Calculated properties

Task: estimate the DFT (r2SCAN) result for fluorite-type CoH2.
Answer: net spin moment 0.00 μ_B/atom

Task: estimate the DFT (r2SCAN) result for LaTcSi3 (space group I4mm, No. 107).
Answer: mass per unit volume 5.71 g/cc, energy relative to competing phases 125 meV per atom, cohesive energy 5.39 eV/atom and density of states at the Fermi energy 0.39 per eV per atom

Task: estimate the r2SCAN+rVV10 result for RbGeBrCl2 (space group P21/m, No. 11).
Answer: calculated smallest direct band-gap energy E_g,dir 3.62 eV

Task: estimate the DFT (PBEsol) result for Ba2Ag9Al8 (space group R-3m, No. 166).
Answer: mass per unit volume 6.71 g/cc and density of states at the Fermi energy 0.42 per eV per atom

Q: What does HSE06@PBE give for ordered Ba0.5Sr0.5Hf0.25Zr0.75O3 (space group P4mm, No. 99)?
A: The calculated electronic band gap is 5.19 eV.

Q: What does a hybrid's calculation of manganese's light (HSE06 ΔSCF on r2SCAN+U's structure, scaled to measurement) give for SrCdGeS4 (space group Ama2)?
A: The Mn²⁺ emission energy is 1.84 eV.

Q: What does DFT (PBE) give for SrF (space group P4/mmm, No. 123)?
A: The max. atomic moment is 0.18 μ_B, the magnetisation μ_0M is 0.00 T, the absolute spin polarisation at the Fermi level is 0.0 % and the lowest energy among non-FM spin configurations, referenced to FM is 0.0 meV per magnetic atom.

Task: estimate the DFT (PBEsol) result for AlWCN (space group P3m1).
Answer: calculated electronic band gap 0.00 eV

Task: estimate the DFT (PBE) result for KTaS3 (space group Pm-3m).
Answer: volume 23.0 Å3/atom

Task: estimate the r2SCAN+rVV10 result for Ba2ZnS3 (space group Pnma, No. 62).
Answer: net spin moment 0.00 μ_B/atom

Experiment gives Lu (P63/mmc) a volume of 29.50 Å³/atom (diffraction).
Q: What does PBE+D3 give for hexagonal close-packed Lu?
A: The volume is 27.7 Å3/atom.

Task: estimate the PET-OMat-S (machine-learned potential) result for B2 TiRu (+2% biaxial strain in the (110) plane).
Answer: strain-induced change in total energy 12.67 meV per atom and avg. in-plane stress (+ = tension) 6.677 GPa

Q: What does r2SCAN, fully quasi-harmonic give for RuSbAs (space group Pmn21, No. 31)?
A: The fully quasi-harmonic mean linear thermal expansivity at room temperature computed with r2SCAN is 7.2 10⁻⁶/K.

Task: estimate the VASP (LAK) result for GaInAs2 on Ga3InAs4 at −1% strain, anion first, with Si–Si pairs (remark: positive if it keeps its carrier in the second material).
Answer: valence band discontinuity -0.580 eV and CBO 0.394 eV

Q: What does DFT (PBEsol) give for ZrSiO4 (space group C2)?
A: The calculated E_g^dir is 5.003 eV.

Q: What does PBE+SOC give for Ti2Ga (space group P63/mmc, No. 194)?
A: The calculated electronic band gap is 0.00 eV.

Task: estimate the hybrid DFT (HSE06) result for TlCaI2Br (space group Cmcm, No. 63).
Answer: calculated electronic band gap 4.27 eV

Task: estimate the r2SCAN+rVV10 result for MoBr2F2 (space group Cmce, No. 64).
Answer: formation energy per atom -1.61 eV/atom

Task: estimate the r2SCAN+rVV10 result for Sr3Ag2 (space group R-3, No. 148).
Answer: calculated electronic band gap 0.00 eV

Task: estimate the DFT (PBEsol) result for ordered Sc0.25In0.5Ga0.25N (space group R-3m, No. 166).
Answer: single-crystal elastic constant C33 385.0 GPa, single-crystal elastic constant C44 98.49 GPa, Voigt-Reuss-Hill Poisson ratio ν_VRH 0.270, longitudinal acoustic velocity (polycrystalline average) 6.828 km s⁻¹, v_t (polycrystal) 3.835 km s⁻¹ and θ_D from elastic constants 564.5 K

Task: estimate the DFT (PBEsol) result for D022 TaAl3 (at 6 GPa).
Answer: c-axis resistivity–mean free path product 43.43 10⁻¹⁶ Ω m²

Q: What does PET-OMat-S+D3(BJ) (machine-learned potential) give for a two-dimensional crystal of SnPtS4 (space group P2/m, No. 10) (2 layers)?
A: The cleavage energy E_cl is 0.44 J/m2.

Q: What does r2SCAN+rVV10, from the optical spectrum give for K2Na6Ni3Ga4 (space group P-3m1)?
A: The Drude plasma frequency is 4.20 eV.

Q: What does DFT (PBEsol) give for ThPtSi (space group I41md, No. 109)?
A: The PBEsol orientation-averaged coefficient of linear thermal expansion α at room temperature in the full quasiharmonic approximation is 7.9 10⁻⁶/K, the PBEsol thermal expansion mode cancellation ratio −α_neg/α_pos at room temperature is 0.0 % and the mean linear CTE mismatch vs 8 × 10⁻⁶/K (300–1000 K, PBEsol) is 0.0 10⁻⁶/K.

When unstrained SnO2 (P42/mnm) is measured, the volume is 11.91 Å³/atom (diffraction).
Task: estimate the PET-OMAD-S (machine-learned potential) result for rutile SnO2 (space group P42/mnm) (-3% biaxial strain in the (001) plane).
Answer: volume 11.7 Å3/atom

Q: What does r2SCAN+rVV10 give for Ca5Pd3Sb2 (space group R-3m, No. 166)?
A: The Pd d bandwidth W_d (middle 80% of filled states) is 1.51 eV.

Q: What does DFT (r2SCAN) give for Cr2P (space group P-62m, No. 189) (no spin)?
A: The formation energy per atom is -0.15 eV/atom.

Experimentally, NbSbO4 (Pna21) has a band gap of 3.12 eV (powder).
Q: What does DFT (r2SCAN) give for NbSbO4 (space group Cc, No. 9)?
A: The calculated electronic band gap is 2.98 eV.

Task: estimate the PET-MAD-S 1.6 (machine-learned potential) result for WMoSi4 (space group Cmmm).
Answer: lowest Γ-point phonon frequency excluding acoustic modes (imaginary reported as negative) 196.0 cm-1

Task: estimate the DFT (r2SCAN) result for K2BaSnTe4 (space group I-42m).
Answer: r2SCAN-calculated ε_inf 6.03

Measurements on C (Fd-3m) at ambient pressure find a volume of 5.67 Å³/atom (diffraction).
Task: estimate the DFT (r2SCAN) result for C (space group Fd-3m) (at 20 GPa).
Answer: volume 5.4 Å3/atom

Task: estimate the DFT (r2SCAN) result for hcp Hf (space group P63/mmc) (+1.5% shear strain between [0001] and [11-20]) (remark: doubtful).
Answer: Fermi velocity averaged over the Fermi surface 4.251 10⁵ m/s